Computed values

In experiments on CrCl3 (vacancy-ordered CdCl2 type), the ordered moment is 3 μB (for Cr). When monoclinic chromium(III) chloride is calculated with MS2, the Cr spin magnetic moment m$_{s}$ is 2.64 μB. When SmCrO$_{3}$ (samarium chromite) (space group Pnma) is calculated with rVV10 (remark: 4f moments left out), the Cr spin magnetic moment m$_{s}$ is 2.24 μB. When LiCrGe2O6 (P21/c) is measured, the ordered moment is 2.33 μB (for Cr). We ran revPBE on LiCrGe$_{2}$O$_{6}$ (space group P2$_{1}$/c) and found that its Cr spin magnetic moment m$_{s}$ is 2.36 μB. In the lab, CuCrO2 (R-3m) shows an ordered moment of 2.8 μB (for Cr, give or take 0.2, the largest moment of an elliptical helix, at 5 K, by neutron diffraction, on a single crystal). When delafossite cuprous chromite is calculated with r2SCAN+D3, the Cr spin magnetic moment m$_{s}$ is 2.39 μB.